Simulation summary

## ScP [F-43m]
HSE06+D3 results
formation energy: -1.06 eV per atom
lab value: ScP (Fm-3m): formation enthalpy = -343 kJ/mol (298 K, Knudsen effusion at 1767-2209 K)

## Pr2GeBr2 [P-3m1]
r2SCAN+rVV10 results
remark: 4f levels left out
E_above_hull: 0.0 meV/atom
density ρ: 5.33 g/cc

## C19H13ClO2 [P21]
HSE06 results
computed Eg: 3.43 eV

## PdAuZn [I4mm]
r2SCAN results
ρλ product along the least favorable axis: 10.5 ×10⁻¹⁶ Ω m²

## anti-ThCr2Si2-type BiGd2O2
r2SCAN results
vibrational contribution to the free energy at 50 K: 42 meV/atom
vibrational contribution to the free energy at 100 K: 37 meV/atom
vibrational contribution to the free energy at 200 K: 18 meV/atom
vibrational contribution to the free energy at 298 K: -11 meV/atom
vibrational contribution to the free energy at 600 K: -139 meV/atom
vibrational contribution to the free energy at 1000 K: -367 meV/atom

## Sr8P2N3 [No. 12]
r2SCAN+rVV10 results
P-site Vzz: -3.02 ×10²¹ V/m²
EFG asymmetry parameter η at the P site: 0.19

## inverse perovskite SnSr3O, +1.2% biaxial strain in the (001) plane
PBEsol results
strain energy Es: 2.477 meV/atom
direction-averaged in-plane stress σip (positive for tension): 1.230 GPa

## TaSrNO2 [No. 108]
TPSSh results
volume: 13.2 A^3/atom

## LaTlI [No. 166]
r2SCAN+rVV10 results
I-site Vzz: -4.36 ×10²¹ V/m²
EFG asymmetry parameter η at the I site: 0.00
magnitude of CQ(I): 72.5 MHz
frequency of the uppermost I NQR line: 21.8 MHz

## PtCsS2 [No. 63]
r2SCAN+rVV10 results
c-axis electron effective mass: 0.82 m₀
me* along a: 6.1 m₀
me* along b: 7.8 m₀

## Ca4Te3S [P2/c]
r2SCAN+rVV10 results
me*: 0.39 m₀

## In3Ga5O12 [Ia-3d]
HSE06 results
computed Eg: 3.39 eV